VMoPt6 (C2/m) by r²SCAN → volume 15.0 Å³ per atom
InPbSb (P63mc), -1.5% biaxial strain in the (0001) plane by r²SCAN → volume 31.3 Å³ per atom
PbSi3 (P3m1) by PET-OMat-S (machine-learned potential) → volume 25.1 Å³ per atom
Ti3NbZn8 (P3m1) by PBEsol → volume 14.5 Å³ per atom
C7H5IO2 (P21), at 3 GPa by r²SCAN+rVV10+SOC → volume 10.1 Å³ per atom; vs expt.: C7H5IO2 (P21) at ambient pressure: volume 11.98 Å³/atom (153 K, diffraction)
Cs2Li2TiO4 (P-1) by HSE06 → volume 17.3 Å³ per atom
FeNi12Al3 (P4/mmm) by r²SCAN → volume 10.9 Å³ per atom
BaMgGaSn2 (I-4m2) by SevenNet-0 (machine-learned potential) → volume 29.3 Å³ per atom
SrPtZn (P63/mmc) by PBEsol → volume 22.7 Å³ per atom
CuZnSi2O6 (C2/c) by r²SCAN → volume 11.1 Å³ per atom
antiperovskite Sr3SnO (Pm-3m) by r²SCAN → volume 27.3 Å³ per atom
GeSc2S2Te2 (Pmm2), at 0.5 GPa by r²SCAN → volume 25.1 Å³ per atom
ErTi2Ga4 (I4/mmm) by r²SCAN → volume 17.4 Å³ per atom; vs expt.: volume 17.57 Å³/atom (diffraction)
CoPO (P213) by HSE06 → volume 10.3 Å³ per atom
Li2O (Pnma), +1.5% uniaxial strain along [001] by PBEsol → volume 7.7 Å³ per atom; vs expt.: unstrained Li2O (Fm-3m): volume 8.23 Å³/atom (diffraction)
Sn2Te3 (R-3m) by rVV10 → volume 33.7 Å³ per atom